DFT results

Compound  Space group  Case  experiment  Method  Result
gamma-trititanium pentoxide  -  -  Ti3O5 (C2/m): band gap = 0.14 eV  HSE06  calculated minimum direct band gap 0.79 eV
Co2P3O10  C2/c, no. 15  -  -  HSE06  calculated minimum direct band gap 0.19 eV
KLiCdH4 (potassium lithium cadmium hydride)  P6_3, no. 173  -  -  HSE06  calculated minimum direct band gap 5.21 eV; calculated E_gap with SO coupling 5.09 eV
Eu2V2O7 (europium vanadium oxide)  C2/m, no. 12  -  -  HSE06  calculated minimum direct band gap 0.77 eV
CrVO2Cl2  Pmm2, no. 25  -  -  HSE06  calculated minimum direct band gap 3.18 eV
cubic zirconium tungstate  P2_13, no. 198  r²SCAN-relaxed geometry  band gap = 4.0 eV  G₀W₀@r2SCAN  calculated minimum direct band gap 6.07 eV
InAsSe3  Cmc21  -  -  GW (G₀W₀@r2SCAN)  calculated minimum direct band gap 1.80 eV; Z factor at the valence band edge 0.76; QP renormalization factor Z_CBM 0.77; calculated E_gap with SO coupling 1.21 eV; calculated min. direct gap (incl. SOC) 1.67 eV
KYGe2Cl8  P-1, no. 2  -  -  r2SCAN+rVV10  calculated minimum direct band gap 3.91 eV
BaMoO4  P21/m  -  BaMoO4 (scheelite, I41/a): optical gap = 4.5 eV (powder, ball-milled 5 h at 500 rpm, crystallite size 24 nm, UV-Vis absorption), optical gap = 4.3 eV (powder, solid-state synthesis at 900 C, crystallite size 154 nm, UV-Vis absorption)  HSE06  calculated minimum direct band gap 5.63 eV; calculated E_gap with SO coupling 5.60 eV
HZO  Pban, no. 50  -  -  HSE06  calculated minimum direct band gap 6.03 eV; calculated E_gap with SO coupling 5.96 eV
CsTl3(SeO3)2  P-3, no. 147  -  -  HSE06  calculated minimum direct band gap 4.11 eV; calculated E_gap with SO coupling 3.55 eV; calculated min. direct gap (incl. SOC) 3.74 eV
Li3GaP2 (lithium gallium phosphide)  Ibam, no. 72  -  Li3GaP2 (Cmce): band gap = 2.18 eV (powder, UV-Vis reflectance)  r²SCAN  calculated minimum direct band gap 1.04 eV